Pt₂CuAl in P4/mmm, no. 123 was studied in PET-OMAD-S (machine-learned potential), where its wavenumber of the lowest-lying optical phonon at the Brillouin zone centre (negative if imaginary) equals 98.18 1/cm, its mean linear expansion coefficient α at 300 K equals 9.914 ×10⁻⁶ K⁻¹, its Grüneisen coefficient at a temperature of 300 K equals 2.060, its Cp(300 K) equals 95.56 J/(mol K) and its S at 298.15 K equals 136.68 J/(mol K). Within r²SCAN, CdSb₂ in Pna2₁, no. 33 is found to have a wavenumber of the lowest-lying optical phonon at the Brillouin zone centre (negative if imaginary) of 30.75 1/cm, a mean linear expansion coefficient α at 300 K of 6.738 ×10⁻⁶ K⁻¹, a Grüneisen coefficient at a temperature of 300 K of 0.684, a Cp(300 K) of 73.02 J/(mol K) and a S at 298.15 K of 135.93 J/(mol K). Within r²SCAN, CaAg₂Se₂ in P3̄m1, no. 164 is found to have a wavenumber of the lowest-lying optical phonon at the Brillouin zone centre (negative if imaginary) of 66.47 1/cm, a mean linear expansion coefficient α at 300 K of 19.27 ×10⁻⁶ K⁻¹, an α⊥c(300 K) of 21.58 ×10⁻⁶ K⁻¹, a linear thermal expansion coefficient parallel to the c axis at 300 K of 14.63 ×10⁻⁶ K⁻¹, a Grüneisen coefficient at a temperature of 300 K of 1.900 and a Cp(300 K) of 125.20 J/(mol K). Y₆Al₂O in Fm3̄m, no. 225 was studied in PET-OMAD-S (machine-learned potential), where its wavenumber of the lowest-lying optical phonon at the Brillouin zone centre (negative if imaginary) equals 45.49 1/cm, its mean linear expansion coefficient α at 300 K equals 11.31 ×10⁻⁶ K⁻¹, its Grüneisen coefficient at a temperature of 300 K equals 1.308, its Cp(300 K) equals 213.39 J/(mol K) and its S at 298.15 K equals 305.91 J/(mol K). MoRh in P4/mmm, no. 123 was studied in r²SCAN, where its wavenumber of the lowest-lying optical phonon at the Brillouin zone centre (negative if imaginary) equals 148.5 1/cm, its mean linear expansion coefficient α at 300 K equals 7.396 ×10⁻⁶ K⁻¹, its α⊥c(300 K) equals 6.374 ×10⁻⁶ K⁻¹, its linear thermal expansion coefficient parallel to the c axis at 300 K equals 9.440 ×10⁻⁶ K⁻¹, its Grüneisen coefficient at a temperature of 300 K equals 2.359 and its Cp(300 K) equals 48.62 J/(mol K). Ir in R-3m was studied in r²SCAN, where its wavenumber of the lowest-lying optical phonon at the Brillouin zone centre (negative if imaginary) equals 100.1 1/cm, its mean linear expansion coefficient α at 300 K equals 6.682 ×10⁻⁶ K⁻¹, its α⊥c(300 K) equals 6.457 ×10⁻⁶ K⁻¹, its linear thermal expansion coefficient parallel to the c axis at 300 K equals 7.133 ×10⁻⁶ K⁻¹, its Grüneisen coefficient at a temperature of 300 K equals 2.635 and its Cp(300 K) equals 25.11 J/(mol K). When Ir (Fm-3m) is measured, the linear thermal expansion coefficient is 6.4 10⁻⁶/K (298 K, CRC Handbook value), the linear thermal expansion coefficient is 6.84 10⁻⁶/K (293 K), the linear thermal expansion coefficient is 6.5 10⁻⁶/K (273 to 373 K), the Grüneisen parameter is 1.97 and the heat capacity is 25.1 J/(mol K) (273 to 373 K, mean over range). GeSi₅ in P3m1, no. 156 was studied in GGA-PBEsol, where its wavenumber of the lowest-lying optical phonon at the Brillouin zone centre (negative if imaginary) equals 84.18 1/cm, its mean linear expansion coefficient α at 300 K equals 2.734 ×10⁻⁶ K⁻¹, its α⊥c(300 K) equals 2.602 ×10⁻⁶ K⁻¹, its linear thermal expansion coefficient parallel to the c axis at 300 K equals 2.997 ×10⁻⁶ K⁻¹, its Grüneisen coefficient at a temperature of 300 K equals 0.441 and its Cp(300 K) equals 123.12 J/(mol K). Ga₄PAs₂Sb in P4̄m2, no. 115 was studied in PET-OMAD-S (machine-learned potential), where its wavenumber of the lowest-lying optical phonon at the Brillouin zone centre (negative if imaginary) equals 56.07 1/cm, its mean linear expansion coefficient α at 300 K equals 7.340 ×10⁻⁶ K⁻¹, its Grüneisen coefficient at a temperature of 300 K equals 0.837, its Cp(300 K) equals 186.48 J/(mol K) and its S at 298.15 K equals 267.36 J/(mol K). BeGePAs in I2₁2₁2₁, no. 24 was studied in r²SCAN, where its wavenumber of the lowest-lying optical phonon at the Brillouin zone centre (negative if imaginary) equals 123.1 1/cm, its mean linear expansion coefficient α at 300 K equals 5.287 ×10⁻⁶ K⁻¹, its Grüneisen coefficient at a temperature of 300 K equals 0.729, its Cp(300 K) equals 82.32 J/(mol K) and its S at 298.15 K equals 90.52 J/(mol K). Within PET-OMAD-S (machine-learned potential), HfNbCN in P4/mmm, no. 123 is found to have a wavenumber of the lowest-lying optical phonon at the Brillouin zone centre (negative if imaginary) of 145.2 1/cm, a mean linear expansion coefficient α at 300 K of 5.784 ×10⁻⁶ K⁻¹, an α⊥c(300 K) of 7.089 ×10⁻⁶ K⁻¹, a linear thermal expansion coefficient parallel to the c axis at 300 K of 3.174 ×10⁻⁶ K⁻¹, a Grüneisen coefficient at a temperature of 300 K of 1.594 and a Cp(300 K) of 77.04 J/(mol K). Within r²SCAN, InVO4 in Cmcm is found to have a wavenumber of the lowest-lying optical phonon at the Brillouin zone centre (negative if imaginary) of 107.6 1/cm, a mean linear expansion coefficient α at 300 K of 5.656 ×10⁻⁶ K⁻¹, a Grüneisen coefficient at a temperature of 300 K of 0.613, a Cp(300 K) of 110.10 J/(mol K) and a S at 298.15 K of 114.06 J/(mol K). Within r²SCAN, TaH in Cccm is found to have a wavenumber of the lowest-lying optical phonon at the Brillouin zone centre (negative if imaginary) of 118.6 1/cm, a mean linear expansion coefficient α at 300 K of 5.075 ×10⁻⁶ K⁻¹, a Grüneisen coefficient at a temperature of 300 K of 1.527, a Cp(300 K) of 26.34 J/(mol K) and a S at 298.15 K of 38.10 J/(mol K). Ca2AsI in R-3m was studied in PET-OMAD-S (machine-learned potential), where its wavenumber of the lowest-lying optical phonon at the Brillouin zone centre (negative if imaginary) equals 58.92 1/cm, its mean linear expansion coefficient α at 300 K equals 24.11 ×10⁻⁶ K⁻¹, its α⊥c(300 K) equals 16.24 ×10⁻⁶ K⁻¹, its linear thermal expansion coefficient parallel to the c axis at 300 K equals 39.84 ×10⁻⁶ K⁻¹, its Grüneisen coefficient at a temperature of 300 K equals 1.575 and its Cp(300 K) equals 99.32 J/(mol K). Within r²SCAN, NiGaSn in F4̄3m, no. 216 is found to have a wavenumber of the lowest-lying optical phonon at the Brillouin zone centre (negative if imaginary) of 148.7 1/cm, a mean linear expansion coefficient α at 300 K of 14.07 ×10⁻⁶ K⁻¹, a Grüneisen coefficient at a temperature of 300 K of 1.946, a Cp(300 K) of 73.83 J/(mol K) and a S at 298.15 K of 106.86 J/(mol K). Within PET-OMAD-S (machine-learned potential), VMo in Cmmm is found to have a wavenumber of the lowest-lying optical phonon at the Brillouin zone centre (negative if imaginary) of 227.1 1/cm, a mean linear expansion coefficient α at 300 K of 6.348 ×10⁻⁶ K⁻¹, a Grüneisen coefficient at a temperature of 300 K of 1.533, a Cp(300 K) of 46.12 J/(mol K) and a S at 298.15 K of 53.72 J/(mol K). ordered Sc₀.₆Al₀.₄N in I4/mmm, no. 139 was studied in GGA-PBEsol, where its wavenumber of the lowest-lying optical phonon at the Brillouin zone centre (negative if imaginary) equals 143.9 1/cm, its mean linear expansion coefficient α at 300 K equals 10.94 ×10⁻⁶ K⁻¹, its Grüneisen coefficient at a temperature of 300 K equals 2.386, its Cp(300 K) equals 38.18 J/(mol K) and its S at 298.15 K equals 32.36 J/(mol K).